First-principles data

PBEsol run on Cd2BaP2 in P-3m1 finished: shear modulus (Hill average) = 34.87 GPa, Young's modulus (Hill average) = 87.24 GPa, elastic constant C11 = 112.9 GPa, elastic constant C12 = 33.62 GPa, elastic constant C13 = 33.36 GPa
PET-OMAD-S (machine-learned potential) run on L21 GaCu2Sc finished: shear modulus (Hill average) = 35.25 GPa, Young's modulus (Hill average) = 95.41 GPa, elastic constant C11 = 131.6 GPa, elastic constant C12 = 97.06 GPa, elastic constant C44 = 56.61 GPa, Poisson's ratio (Hill average) = 0.353
PBEsol run on B4As3N in P-43m finished: shear modulus (Hill average) = 148.2 GPa, Young's modulus (Hill average) = 344.2 GPa, highest zone-centre vibration of the computed cell = 807.8 cm⁻¹, energy of mixing from BN and BAs in the F-43m structure = 445.5 meV/atom, Poisson's ratio (Hill average) = 0.161, Vickers hardness (empirical estimate) = 22.38 GPa
PET-OMAD-S (machine-learned potential) run on CdHgSeTe in Pmm2 finished: shear modulus (Hill average) = 12.77 GPa, Young's modulus (Hill average) = 34.98 GPa, Poisson's ratio (Hill average) = 0.370, longitudinal speed of sound in a polycrystal = 2.999 km/s, transverse speed of sound in a polycrystal = 1.363 km/s, elastic Debye temperature = 145.1 K
SevenNet-l3i5 (machine-learned potential) run on Sc2AlN3 in R3 finished: shear modulus (Hill average) = 60.89 GPa, Young's modulus (Hill average) = 161.4 GPa, elastic constant C11 = 247.3 GPa, elastic constant C12 = 163.0 GPa, elastic constant C13 = 119.5 GPa, elastic constant C33 = 159.3 GPa
PET-OMAD-S (machine-learned potential) run on Ag3LiBr4 in Pm-3m finished: shear modulus (Hill average) = 10.77 GPa, Young's modulus (Hill average) = 29.88 GPa, highest zone-centre vibration of the computed cell = 137.4 cm⁻¹, energy of mixing from AgBr and LiBr in the Fm-3m structure = 6.495 meV/atom, Poisson's ratio (Hill average) = 0.387, longitudinal speed of sound in a polycrystal = 3.124 km/s
PET-OMAD-S+D3(BJ) (machine-learned potential) run on Zn2SO in P-4m2 finished: shear modulus (Hill average) = 32.85 GPa, Young's modulus (Hill average) = 89.44 GPa, energy of mixing from ZnO and ZnS in the F-43m structure = 85.79 meV/atom, Poisson's ratio (Hill average) = 0.361, longitudinal speed of sound in a polycrystal = 5.487 km/s, transverse speed of sound in a polycrystal = 2.558 km/s
PBEsol run on Na3K5S4 in P-43m finished: shear modulus (Hill average) = 8.04 GPa, Young's modulus (Hill average) = 21.58 GPa, highest zone-centre vibration of the computed cell = 213.4 cm⁻¹, energy of mixing from Na2S and K2S in the Fm-3m structure = 45.05 meV/atom, Poisson's ratio (Hill average) = 0.342, longitudinal speed of sound in a polycrystal = 4.259 km/s
LDA run on zincblende zinc(II) selenide in F-43m finished: shear modulus (Hill average) = 31.47 GPa, Young's modulus (Hill average) = 82.42 GPa, elastic constant C11 = 98.56 GPa, elastic constant C12 = 58.94 GPa, elastic constant C44 = 42.92 GPa, Poisson's ratio (Hill average) = 0.310 [measured: shear modulus = 29.1 GPa, Young's modulus = 67 GPa (polycrystal, standard CVD), C11 = 82.6 GPa (cubic), C12 = 50.6 GPa (295 K, ultrasonic pulse echo), C44 = 44 GPa (cubic, 293 K), Poisson's ratio = 0.28 (zinc blende)]
PBEsol run on SiGe7 in P-43m finished: shear modulus (Hill average) = 50.86 GPa, Young's modulus (Hill average) = 123.2 GPa, highest zone-centre vibration of the computed cell = 377.4 cm⁻¹, energy of mixing from Ge and Si in the Fd-3m structure = 6.281 meV/atom, Poisson's ratio (Hill average) = 0.211, Vickers hardness (empirical estimate) = 7.681 GPa
PBE run on antifluorite rubidium telluride in Fm-3m finished: shear modulus (Hill average) = 5.50 GPa, Young's modulus (Hill average) = 14.22 GPa, elastic constant C11 = 19.64 GPa, elastic constant C12 = 7.28 GPa, elastic constant C44 = 5.09 GPa
PET-OMAD-S (machine-learned potential) run on scheelite-type calcium molybdate finished: shear modulus (Hill average) = 35.28 GPa, Young's modulus (Hill average) = 92.43 GPa, elastic constant C11 = 140.7 GPa, elastic constant C12 = 66.49 GPa, elastic constant C13 = 49.11 GPa, elastic constant C33 = 123.9 GPa [measured: shear modulus = 39.84 GPa (293 K, Hill average from single-crystal elastic constants), Young's modulus = 103 GPa, C11 = 144 GPa (powellite, single crystal, 298 K), C12 = 66.4 GPa (tetragonal, single crystal, 298 K), C13 = 46.6 GPa (tetragonal, single crystal, 298 K), C33 = 126.5 GPa (single crystal)]
PBEsol run on In3PAsSb in Cm (remark: doubtful) finished: shear modulus (Hill average) = 25.59 GPa, Young's modulus (Hill average) = 66.24 GPa, Poisson's ratio (Hill average) = 0.294, Vickers hardness (empirical estimate) = 3.864 GPa, longitudinal speed of sound in a polycrystal = 4.025 km/s, transverse speed of sound in a polycrystal = 2.173 km/s
PBEsol run on HfSiC2 in P3m1 finished: shear modulus (Hill average) = 61.55 GPa, Young's modulus (Hill average) = 165.0 GPa, elastic constant C11 = 286.6 GPa, elastic constant C12 = 102.2 GPa, elastic constant C13 = 133.7 GPa
PBEsol run on Hg3STe2 in I-4m2 finished: shear modulus (Hill average) = 13.43 GPa, Young's modulus (Hill average) = 36.74 GPa, elastic constant C11 = 72.04 GPa, elastic constant C12 = 28.53 GPa, elastic constant C13 = 40.78 GPa, elastic constant C33 = 54.81 GPa
PBEsol run on PbSnTe2 in P4/mmm finished: shear modulus (Hill average) = 29.27 GPa, Young's modulus (Hill average) = 72.70 GPa, highest zone-centre vibration of the computed cell = 92.03 cm⁻¹, energy of mixing from PbTe and SnTe in the Fm-3m structure = 7.024 meV/atom, Poisson's ratio (Hill average) = 0.242, longitudinal speed of sound in a polycrystal = 3.381 km/s